First-principles data

Sr<sub>3</sub>ZnPtO<sub>6</sub> [R-3c]
functional: DFT-r2SCAN
B/G ratio: 2.02
longitudinal sound velocity: 5.41 km/s
transverse speed of sound: 2.95 km/s
average elastic wave velocity v<sub>m</sub>: 3.29 km/s
characteristic Debye temperature Θ: 411 K
theoretical minimum κ<sub>L</sub>: 1.1 W/(m·K)
experimental value: Debye temperature = 396 K (powder, calorimetric, low-temperature heat capacity fit)

TaW<sub>2</sub>MoB<sub>4</sub> [Pmm2]
functional: DFT-r2SCAN
remark: metallic, and in good metals electrons carry most of the heat
B/G ratio: 1.60
longitudinal sound velocity: 6.74 km/s
transverse speed of sound: 3.94 km/s
average elastic wave velocity v<sub>m</sub>: 4.36 km/s
characteristic Debye temperature Θ: 593 K
theoretical minimum κ<sub>L</sub>: 1.7 W/(m·K)